crystal & space group & measured & functional & remark & result \\
\hline
Cl$_6$LiNaPb$_2$ & R3, rhombohedral & - & r2SCAN+rVV10 & - & quadrupole coupling size (Li) 0.019 MHz; highest NQR line (Li) 0.009 MHz \\
Cl$_6$K$_3$Sc & P2$_1$/c, monoclinic & - & r2SCAN+rVV10 & - & energy above hull 0.0 meV/atom; cohesive energy 3.92 eV/atom; density 2.28 g/cm³ \\
glassy BC:H (30 at.% B, 60 at.% C and 10 at.% H, mass density 1.807 g cm⁻³) & - & - & r2SCAN+rVV10 & a learned potential made the glass; this method failed its lab check; its conductivities tend to be low & Allen-Feldman thermal conductivity (100 K) 0.393 W/(m K); Allen-Feldman thermal conductivity (150 K) 0.673 W/(m K); Allen-Feldman thermal conductivity (200 K) 0.940 W/(m K); Allen-Feldman thermal conductivity (250 K) 1.17 W/(m K); Allen-Feldman thermal conductivity (400 K) 1.64 W/(m K); Allen-Feldman thermal conductivity (500 K) 1.82 W/(m K) \\
MnO$_3$V-I & - & Curie-Weiss temperature = -430 K (MnO3V I, triclinic distorted ilmenite, dc susceptibility) & r2SCAN+U & - & Curie Weiss temperature -66 K \\
TbNi(SO4)(OH)3 & Pnma & - & r2SCAN+U & - & bulk over shear modulus 1.93; longitudinal sound speed 5.50 km/s; transverse sound speed 3.04 km/s; mean sound speed 3.39 km/s; Debye temperature 468 K; minimum lattice thermal conductivity 1.4 W/(m K) \\
CeKF5 & Immm & - & DFT-r2SCAN & - & mean Bader charge (K) 0.92 e; mean Bader charge (Ce) 2.64 e; mean Bader charge (F) -0.71 e \\
IrMgNbO$_6$ & P4$_2$nm, tetragonal & - & DFT-r2SCAN & - & bulk modulus 194 GPa \\
AuZn$_3$ & Pm$\bar{3}$m, cubic & - & DFT-PBEsol & - & lowest optical phonon at the zone centre (negative if imaginary) 81.37 cm⁻¹ \\
Heusler Mn2VAl & Fm-3m & ordered moment = 1.5 μB (L21, for Mn, 298 K, neutron powder diffraction), ordered moment = 0.9 μB (for V, by neutron diffraction) & BEEF-vdW & - & spin moment of Mn 1.48 μB; spin moment of V 0.87 μB \\
SmCuPb & P63mc & - & DFT-HSE06 & - & undoped conductivity over relaxation time (a, 300 K) 100 ×10¹⁸ per Ω m s; undoped conductivity over relaxation time (a, 600 K) 100 ×10¹⁸ per Ω m s; undoped conductivity over relaxation time (a, 900 K) 100 ×10¹⁸ per Ω m s; undoped conductivity over relaxation time (c, 300 K) 38 ×10¹⁸ per Ω m s; undoped conductivity over relaxation time (c, 600 K) 39 ×10¹⁸ per Ω m s; undoped conductivity over relaxation time (c, 900 K) 42 ×10¹⁸ per Ω m s \\
YSn3 on GaAs(110) & - & - & r2SCAN with HSE06 band edges & this method failed its lab check & hole barrier 0.64 eV \\
LaCrO4 & I41/amd & - & r2SCAN+U and HSE06 & - & strongest infrared line 716 cm-1; strongest infrared line's intensity 3080 km/mol; total infrared intensity 5986 km/mol; highest polar longitudinal frequency 954 cm-1 \\